Calculated properties

Al5 S21 Y9 in R3 by r2SCAN meta-GGA -> average volume per atom 21.0 Å^3/atom
thallium(I) orthovanadate (Tl₃VO₄) in I4̄3m by r2SCAN meta-GGA -> average volume per atom 19.1 Å^3/atom
Al1 V1 W4 in C2/m by r2SCAN meta-GGA -> average volume per atom 15.3 Å^3/atom
Al3 Cu1 Ir4 in Pmmm by SevenNet-0 (machine-learned potential) -> average volume per atom 13.8 Å^3/atom
O9 Sr3 Ti2 Zr1 in P3̄m1 by rigid-ion Morse (force field) -> average volume per atom 12.8 Å^3/atom
Sr2IrRhN2 in Pmmm by rMS-RPBEl -> average volume per atom 19.0 Å^3/atom
Sb4 Se1 Te5 in Imm2, P = 4.5 GPa by r2SCAN meta-GGA -> average volume per atom 28.6 Å^3/atom
beta-sodium tetrathiophosphate by r2SCAN+rVV10 -> average volume per atom 20.7 Å^3/atom [experiment: Na3PS4 (P-421c): volume 21.44 Å³/atom (300 K, diffraction)]
Se1 Zr2 in P6₃/mmc, +0.5% equibiaxial strain in (112̄0) by DFT-LDA -> average volume per atom 20.9 Å^3/atom [experiment: unstrained Se1 Zr2 (Pnnm): volume 19.98 Å³/atom (diffraction)]
Ba2Pt2Cu in Immm by r2SCAN meta-GGA -> average volume per atom 25.1 Å^3/atom
Ga1 In1 P2 in P4̄2₁m, (2,2) superlattice by GGA-PBEsol -> average volume per atom 23.8 Å^3/atom
Mn4Cu2Ga2N in P4/mmm by r2SCAN meta-GGA -> average volume per atom 12.8 Å^3/atom
τ-Zr₂Co₂₁B₆ by r2SCAN meta-GGA -> average volume per atom 10.1 Å^3/atom [experiment: volume 10.26 Å³/atom (diffraction)]
Ga3 Y2 in Cmcm by r2SCAN meta-GGA -> average volume per atom 22.1 Å^3/atom
LaRhGa6 in P4/mmm by r2SCAN meta-GGA -> average volume per atom 18.7 Å^3/atom
PuSb2 in Cmce by r2SCAN+rVV10 -> average volume per atom 27.8 Å^3/atom
TaNbGa2 in Pm by rMS-RPBEl -> average volume per atom 16.3 Å^3/atom
Mg1 Te2 Zn1 in R3m, -0.75% equibiaxial strain in (0001) by r2SCAN meta-GGA -> average volume per atom 30.8 Å^3/atom
orthorhombic YFO by r2SCAN meta-GGA -> average volume per atom 11.2 Å^3/atom [experiment: volume 11.19 Å³/atom (diffraction)]
CaNb2Ir2 in I4/mmm by r2SCAN meta-GGA -> average volume per atom 20.6 Å^3/atom
C12 Cl8 N4 S2 in C2/m, P = 1 GPa by HSE06+D3 -> average volume per atom 16.3 Å^3/atom
Co2 Ni5 Pt2 in C2/m by r2SCAN meta-GGA -> average volume per atom 11.8 Å^3/atom
Mg1 Rh3 Zr2 in Cmmm by r2SCAN meta-GGA -> average volume per atom 16.8 Å^3/atom
Ge1 Pb1 Si4 in Cm by HSE06 hybrid DFT -> average volume per atom 23.1 Å^3/atom
Lu2 Os1 Re1 Ru8 Sn5 Ta3 in Pmm2 by r2SCAN meta-GGA -> average volume per atom 16.5 Å^3/atom
C₆H₇ClINO₄ in P1̄ by r2SCAN+rVV10 -> average volume per atom 11.2 Å^3/atom [experiment: volume 11.91 Å³/atom (298 K, diffraction)]
Pd1 V8 in I4/mmm by PET-OMAD-S (machine-learned potential) -> average volume per atom 13.1 Å^3/atom
indium(I) fluoride (InF) in Aem2 by r2SCAN+rVV10 -> average volume per atom 19.0 Å^3/atom
Ca2Cu7 in R-3m by r2SCAN meta-GGA -> average volume per atom 15.4 Å^3/atom
B1 Sc2 Se1 Si1 in P6̄m2 by r2SCAN meta-GGA -> average volume per atom 15.9 Å^3/atom
Bi1 Mn1 Rb1 in P4/nmm by DFT-LDA -> average volume per atom 29.5 Å^3/atom
B1 lanthanum mononitride, P = 3 GPa by r2SCAN meta-GGA -> average volume per atom 18.3 Å^3/atom [experiment: LaN (Fm-3m) at ambient pressure: volume 18.62 Å³/atom (diffraction)]